Ge2H3In3SnSr3 [R3]; DFT (PBEsol); bulk modulus 44 GPa
CuRh2Ti [P4/mmm]; r2SCAN meta-GGA; bulk modulus 220 GPa
InSbTe2 [R3m]; r2SCAN+rVV10; bulk modulus 26 GPa
Ge2LaPt2Sc [P-3m1]; r2SCAN meta-GGA; bulk modulus 122 GPa
LiScAuGa [F-43m]; DFT (PBEsol); bulk modulus 100 GPa
ZrHf2S2Se4 [P3m1]; rVV10; bulk modulus 37 GPa
C2Nb4SiSn [P-6m2]; DFT (PBEsol); bulk modulus 196 GPa
NaZn4P3 [R-3m]; r2SCAN meta-GGA; bulk modulus 58 GPa
tachyhydrite (CaMg2Cl6·12H2O); r2SCAN+rVV10; bulk modulus 16 GPa
Lu3S2Te [P-3m1]; DFT (PBEsol); bulk modulus 94 GPa
In2NiSr6 [P-62m]; r2SCAN meta-GGA; bulk modulus 23 GPa
YAB (Al3B4O12Y); PBE+D3, Reuss's bound, as under hydrostatic pressure; bulk modulus 185 GPa
6H-CdI2 [P-3m1]; r2SCAN+rVV10; bulk modulus 19 GPa [lab value: CdI2 (CdI2 type, P-3m1): bulk modulus = 18.04 GPa (298 K, isothermal, Hill average from single-crystal constants, Brillouin scattering)]
Ge3NiY3 [C2/m]; r2SCAN meta-GGA; bulk modulus 92 GPa
Ag4Au2CaSrY4 [Imm2]; MACE-MPA-0 (machine-learned potential); bulk modulus 50 GPa
Zr3Au2Al [P4/mmm]; r2SCAN meta-GGA; bulk modulus 127 GPa
GaIn6Mg5 [Immm]; r2SCAN meta-GGA; bulk modulus 48 GPa
CoGaPtSc [F-43m]; r2SCAN meta-GGA; bulk modulus 150 GPa
BaCu4O17P4V [P42_12]; r2SCAN+U; bulk modulus 77 GPa
defect chalcopyrite CdGa2Se4 [I-4]; r2SCAN+rVV10; bulk modulus 41 GPa [lab value: bulk modulus = 41.5 GPa (experimental value quoted from Grzechnik et al.)]
NTc2 [P6_3/mmc]; DFT (PBEsol); bulk modulus 375 GPa
Al4As3Bi [P-43m]; r2SCAN+rVV10; bulk modulus 68 GPa
Ni3O6Te [R3]; r2SCAN+U; bulk modulus 182 GPa
Ba2Mn2OSb2 [P6_3/mmc]; r2SCAN+rVV10; bulk modulus 49 GPa